We ran DFT (r2SCAN) on ZrPd₆Zn (space group P4/mmm) and found that its interband ε2 (0.5 eV) is 49, its interband ε2 (0.75 eV) is 23, its interband ε2 (1 eV) is 17, its interband ε2 (1.25 eV) is 20, its interband ε2 (1.5 eV) is 20 and its interband ε2 (2 eV) is 34.

We ran DFT-PBEsol on Pb2HgS2Se (space group P-3m1) (remark: without LO-TO splitting) and found that its highest zone-center phonon is 221 cm⁻¹.

We ran r2SCAN+U on TiVO₄ (space group Pmn2₁) and found that its electron density of states mass is 3.5 m_e, its effective density of conduction states at 300 K is 1.7e+20 per cm³, its distance to the next conduction band of its spin is 0.00 eV, its distance to the conduction bottom of the other spin is 0.41 eV, its hole mass is 3.6 m_e and its hole density of states mass is 4.6 m_e.

When CoUS₃ (space group Pnma) is calculated with DFT (r2SCAN), the electrons per atom (filled shells, Co 3d) is 7.7, the band centre from the Fermi level (filled shells, Co 3d) is -1.82 eV, the electrons per atom (filled shells, U 6d) is 2.4, the electrons per atom (filled shells, U 5f) is 2.9, the band centre from the Fermi level (filled shells, U 5f) is -1.06 eV and the electrons per atom (filled shells, S 3p) is 4.5.

When Im-3m Ra(111) on R-3m Bi2Te2Se(0001) is calculated with r2SCAN+rVV10, the shortest distance across is 3.42 Å.

We ran DFT-PBEsol on PdPt5 (space group C2/m) (at 2.5 GPa) and found that its density of states within about 0.2 eV of the Fermi level is 1.743 states/eV per atom.

When NiAs-type PtSn is calculated with DFT (r2SCAN), the formation energy is -0.62 eV per atom. In the lab, it shows a formation enthalpy of -117.2 kJ/mol (298 K, direct calorimetry).

When Al₂Po₃ (space group Imm2) is calculated with r2SCAN+rVV10, the energy above hull is 19 meV/atom, the cohesive energy is 3.22 eV/atom, the density is 6.53 g/cm³ and the formation energy with spin-orbit coupling is -0.145 eV/atom.